First-principles data

[r2SCAN+rVV10] Tl3AgNp2S6 (C2/m): net magnetic moment = 0.00 μB per atom
[DFT-r2SCAN] tetragonal Ta₃Nb₃Sb₂ (P4mm): net magnetic moment = 0.00 μB per atom
[r2SCAN+U] monoclinic Mg₂Ni₉O₁₃ (C2/m): net magnetic moment = 0.42 μB per atom
[DFT-r2SCAN] cubic Ti₃VC₄ (Pm3̄m): net magnetic moment = 0.00 μB per atom
[DFT-r2SCAN] SrSnTe2 (C2/m): net magnetic moment = 0.00 μB per atom
[r2SCAN+rVV10] hexagonal K₃Ti₃Bi₅Te (P6̄m2) (remark: the magnetic order is undecided): net magnetic moment = 0.03 μB per atom
[DFT-PBEsol] orthorhombic perovskite SRO: net magnetic moment = 0.38 μB per atom [measured: net moment 0.324 μB/atom (roughly, extrapolated to 0 K, by SQUID magnetometry, on a single crystal)]
[DFT-r2SCAN] Nb6Mo5Cr (Immm): net magnetic moment = 0.00 μB per atom
[DFT-r2SCAN] hexagonal UPtSn (P6̄2m): net magnetic moment = 0.00 μB per atom
[v2-sregTM] monoclinic Rh₄Ni₃ (Cm): net magnetic moment = 0.47 μB per atom
[r2SCAN+U] orthorhombic YWO₄ (Cmmm): net magnetic moment = 0.00 μB per atom
[DFT-r2SCAN] monoclinic Zr₃CuGa₃ (C2/m): net magnetic moment = 0.07 μB per atom
[AM05] rhombohedral Ca₂CoRh₃ (R3̄m): net magnetic moment = 0.27 μB per atom
[r2SCAN+rVV10] 2H delafossite YCuO₂: net magnetic moment = 0.00 μB per atom
[DFT-HSE06] trigonal PtRuF₆ (P312): net magnetic moment = 0.00 μB per atom
[DFT-r2SCAN] Ca2Ti2As2OCl2 (I4/mmm): net magnetic moment = 0.15 μB per atom